F6 Pd1 Zn1 (#148) by DFT-PBEsol (remark: doubtful) -> mean linear thermal expansivity at room temperature 18.54 10⁻⁶/K
ordered GeS0.5Se0.5 (#26), 2D sheet, 2 monolayers by DFT-r2SCAN (remark: doubtful: it includes the strain energy of another functional's geometry) -> cleaving energy 0.22 J/m^2
hcp Sc by PW91 -> mean atomic volume 24.4 Å³ per atom [experiment: volume 24.81 Å³/atom (diffraction)]
hcp Mg (#194), +4.5% (10-10) biaxial strain, out-of-plane dimension fixed by DFT-PBEsol (remark: doubtful; without LO-TO splitting) -> highest Γ-point phonon frequency 208 1/cm [experiment: unstrained Mg (hcp, P63/mmc): highest zone-centre phonon 7.23 THz (290 K, Γ3+ mode, from force-constant fit to measured phonon data)]
ordered W0.6Mo0.4 (110) (#139), 8.9 Å slab by DFT-r2SCAN (remark: doubtful: it includes the strain energy of another functional's geometry) -> specific surface energy 3.34 J/m^2
rosiaite (PbSb2O6) by DFT (LDA) -> hole effective mass mh* harmonically averaged over directions 0.674 m₀
Cs2TcNCl5 (I4mm) by r2SCAN+rVV10 -> D_calc 3.61 g cm⁻³, formation energy ΔEcp relative to the most competing phases 138 meV/atom, cohesive energy per atom 3.66 eV per atom
Cu1 Mn1 P1 (#62) by DFT-PBE -> magnetic moment 0.00 μ_B/atom
Na1 P1 Zn1 (#129) by DFT-HSE06 -> formation energy from the elements -0.49 eV per atom
Ga2 H7 Na1 (#167) by DFT-HSE06 -> calculated energy band gap 5.39 eV
NaAlS2 (I-42d) by DFT-r2SCAN -> D_calc 2.10 g cm⁻³, cohesive energy per atom 4.07 eV per atom
Co3 K1 O6 (#5) by r2SCAN+U -> largest local moment 1.05 μB, saturation magnetization 0.00 T, energy of the lowest non-ferromagnetic order relative to the ferromagnetic state -19 meV per magnetic atom
Al1 Cu2 Ti1 (#99) by MACE-MPA-0 (machine-learned potential) -> minimum optical phonon frequency ω_min at the Γ point (imaginary modes negative) 153.6 1/cm
Ir5 La1 (#191), lattice parameters set to LaCu5 values by revTPSS -> calculated energy band gap 0.00 eV [experiment: unstrained Ir5 La1 (D2d, P6/mmm): band gap 0 eV (a metal, no gap)]
Ge1 Te2 (#122) by r2SCAN+rVV10 -> bulk modulus 16 GPa
Cl6 K1 V1 W1 (#143) by r2SCAN+U -> formation energy from the elements -1.50 eV per atom